{"formula": "K2Ba3Br8", "sg": "Cmmm", "xc": "r²SCAN+rVV10", "n-type DOS effective mass [m0]": 4.6, "effective density of states in the conduction band at room temperature [per cm³]": 2.5e+20, "splitting between the lowest and second-lowest conduction bands [eV]": 0.33, "hole effective mass m_h* [m0]": 1.6, "hole DOS effective mass [m0]": 2.4, "effective valence band density of states (300 K) [per cm³]": 9.6e+19}
{"formula": "Tl2BaRuF8", "sg": "P2/m", "case": "99Ru Mössbauer spectrum", "xc": "DFT-r2SCAN", "Ru isomer shift δ (vs. Ru metal) [mm/s]": -0.34, "Ru Mössbauer quadrupole coupling constant e²qQ [mm/s]": 1.19, "principal EFG component V_zz at the Ru site [×10²¹ V/m²]": 15.4, "η_Q(Ru)": 0.25}
{"formula": "RuPS", "sg": "P2_1/c", "case": "sulfur monovacancy (VS)", "xc": "DD-RSH-CAM", "ε(1-/2-) − E_v [eV]": 0.75, "E_c − ε(1-/2-) [eV]": 0.29}
{"formula": "W2BC2", "sg": "Imm2", "xc": "r²SCAN+rVV10", "N(E) within ~0.4 eV of E_F [states/eV per atom]": 0.405}
{"formula": "MnFe2ZnN", "sg": "P4/mmm", "case": "+2% (110) biaxial strain", "xc": "DFT-PBEsol", "remark": "without LO-TO splitting", "top zone-centre optical mode [cm^-1]": 572}
{"formula": "La2Pt3GaSi4", "sg": "P-4m2", "case": "neutral silicon monovacancy (VSi) (site 1 of 3), 30-site supercell", "xc": "DFT-r2SCAN", "average outward breathing displacement of the defect's nearest neighbours [Å]": 0.016, "largest displacement magnitude among host-lattice atoms [Å]": 0.060}
{"formula": "ScRh2Zn", "sg": "P4/mmm", "xc": "DFT-r2SCAN", "Sc-3d N(E_F) per eV per Sc atom": 0.19, "Rh-4d N(E_F) per eV per Rh atom": 0.36, "Zn-3d N(E_F) per eV per Zn atom": 0.010}
{"formula": "Ca2GeS4", "sg": "P2_1", "xc": "r²SCAN shifted to the HSE06 gap", "refractive index along the b axis at 589 nm": 2.31, "index of refraction along c at a wavelength of 589 nm": 2.32, "n(589 nm) for E ⊥ bc": 2.35}
{"formula": "SnS/MoSeS vdW heterojunction", "xc": "r²SCAN+rVV10 with HSE06 band edges", "conduction band offset E_c(SnS) − E_c(MoSeS) [eV]": 1.203}
{"formula": "MgB7", "sg": "Cmmm", "xc": "r²SCAN+rVV10", "cell volume per atom [Å^3/atom]": 8.4, "observed": "MgB7 (Imma): volume = 7.95 Å³/atom (293 K, diffraction)"}
{"formula": "CaMgCrO4F", "sg": "C2/c", "xc": "DFT-HSE06", "largest absolute integrated magnetization in any Cr atomic sphere [Bohr magnetons]": 0.78}
{"formula": "MoSeS", "sg": "P-3m1", "xc": "r²SCAN+rVV10 and r²SCAN", "⟨ħω_LO⟩ [meV]": 34}
{"formula": "LiSr6La2V3O16", "sg": "P-1", "case": "element: O", "xc": "r²SCAN+U", "formation energy of a surface O vacancy [eV]": 4.05}
{"formula": "SrIrO3", "sg": "C2/c", "xc": "DFT-r2SCAN", "Curie point [K]": 275, "magnetic transition temperature (MFA) [K]": 428, "Curie–Weiss θ [K]": 428, "width of the magnon spectrum [meV]": 626}
{"formula": "Co4Al", "sg": "I4/m", "xc": "DFT-r2SCAN", "worst-axis resistivity scaling figure of merit ρ_0 × λ [×10⁻¹⁶ Ω m²]": 10.9, "degree of spin polarization of the current [%]": 76}
{"formula": "A-type La2O3", "case": "defect pair of a hydrogen interstitial defect and a zirconium atom occupying a lanthanum lattice site (H_i–Zr_La)", "xc": "DFT-HSE06", "ε(2+/0) − E_v [eV]": 3.36, "E_c − ε(2+/0) [eV]": 1.95, "ε(0/2-) − E_v [eV]": 4.88, "E_c − ε(0/2-) [eV]": 0.43}
{"formula": "Co2(AsO4)Cl", "sg": "P21/m", "xc": "r²SCAN+U", "magnitude of e²qQ/h at the Cl site [MHz]": 11.9, "position of the highest-frequency peak in the chlorine NQR spectrum [MHz]": 6.21}
{"formula": "Sc2CBi", "sg": "R-3m", "xc": "DFT-r2SCAN", "worst-axis resistivity scaling figure of merit ρ_0 × λ [×10⁻¹⁶ Ω m²]": 141}
{"formula": "C12H9BrClN3O4", "sg": "P-1", "xc": "r²SCAN+rVV10", "m* of holes at 9° from the a-axis [m0]": 31}
{"formula": "Na2TiO3", "case": "(001)-oriented slab, ≈8 Å thick, Na → Li substitution at the outermost Na sites", "xc": "optB86b-vdW", "electron affinity [eV]": 2.82}
{"formula": "Mn3N2", "sg": "R-3c", "xc": "DFT-r2SCAN", "principal EFG component V_zz at the Mn site [×10²¹ V/m²]": 6.27, "η_Q(Mn)": 0.94, "magnitude of e²qQ/h at the Mn site [MHz]": 50.0, "position of the highest-frequency peak in the manganese NQR spectrum [MHz]": 13.3, "principal EFG component V_zz at the N site [×10²¹ V/m²]": 0.55, "η_Q(N)": 0.42}
{"formula": "weberite-type Ag2NiGaF7(011) surface", "case": "top layer F, then 2 F, Ni2Ga (out of AgNi2Ga) and 2 F, from the bulk band edges", "xc": "DFT-HSE06", "VBM depth below vacuum [eV]": 7.74}
{"formula": "CsAlSe3", "sg": "Cc", "xc": "DFT-r2SCAN", "lowest q = 0 optical phonon frequency ν_opt (minus sign if imaginary) [cm^-1]": 28.18}
{"formula": "Nb3WS8", "sg": "R3m", "xc": "r²SCAN+rVV10", "D(E_F) with spin-orbit interaction [per eV per atom]": 0.40, "atomization energy per atom with SOC [eV atom⁻¹]": 5.50}